DFT results

crystal, symmetry, case, method, remark, result, observed
V₇Ir, I4/mmm, 193Ir Mössbauer parameters, r²SCAN, -, Ir Mössbauer isomer shift with respect to iridium metal 2.23 mm/s, -
Ag₄Au₅Sn, P4/mmm, -, r²SCAN, -, volume-specific absorption cross-section σ_abs/V of a small sphere in H₂O (400–700 nm) 22 μm²/μm³; volume-specific absorption cross-section σ_abs/V of a small sphere in H₂O (700–1350 nm) 2.2 μm²/μm³, -
MgHg2CdS4, I-42m, (001) surface, "HSE06, as a correction to r2SCAN+rVV10", -, E_vac − E_VBM (HSE06) 6.38 eV; electron affinity χ of the lowest-energy surface calculated with HSE06 4.65 eV, -
Mn₂NiRhN, P4/mmm, -, r²SCAN, -, maximum spin moment within an atomic sphere 3.12 μ_B; min E(other magnetic orders) − min E(altermagnetic orders) -45 meV per magnetic atom, -
Sr3Al2As3P, C2, +1.2% uniaxial strain along [100], PET-OMat-S (machine-learned potential), -, lowest zone-center optical phonon frequency (negative if imaginary) 55.46 cm⁻¹, -
ZrAgSn, P63mc, -, r²SCAN, -, unscreened Drude ħω_p 2.86 eV; lowest principal unscreened plasma frequency 1.81 eV; energy of the lowest-lying plasmon 13.83 eV; total solar absorptance of an opaque surface 48 %; fraction of daylight transmitted by a 10-nm-thick film 25 %; energy width ΔE of the hyperbolic window 0.00 eV, -
Hf₃VZn₈, R3m, -, r²SCAN, -, principal component of the electric field gradient at the vanadium site -0.34 ×10²¹ V/m²; EFG asymmetry parameter η at the V site 0.00; absolute value of the nuclear quadrupole coupling constant of vanadium 0.430 MHz; highest V NQR frequency 0.092 MHz, -
CsAu₂Bi₂, I4/mmm, (103) surface, r2SCAN+rVV10, -, surface energy per unit area 0.41 J m-2, -
Ga₇FeN, I4mm, -, GGA-PBEsol, doubtful: the cell and its end members may not have kept one structure, enthalpy of mixing ΔH_mix from the I4/mmm end members Fe₈N and Ga₈N 66.95 meV/atom, -
rhombohedral NaNbO₃, R3c, -, GGA-PBEsol, -, volume 11.9 A^3/atom, "volume 11.93 Å³/atom (84 K, diffraction)"
Sr₃Pt₇Au₂, R3̄m, -, r²SCAN, -, Re(ε) at 633 nm -6.3; imaginary relative permittivity (2nk) at 633 nm 23, -
Li3TlTiS4, P-43m, -, r2SCAN+rVV10 shifted to the HSE06 gap, -, refractive index in the long-wavelength limit 2.15; high-frequency relative permittivity 4.60; index of refraction n for 589 nm light 2.27; V-number 12; photon energy hν at the 1 per micron onset of direct absorption 3.60 eV; calculated E_onset − E_g 0.00 eV, -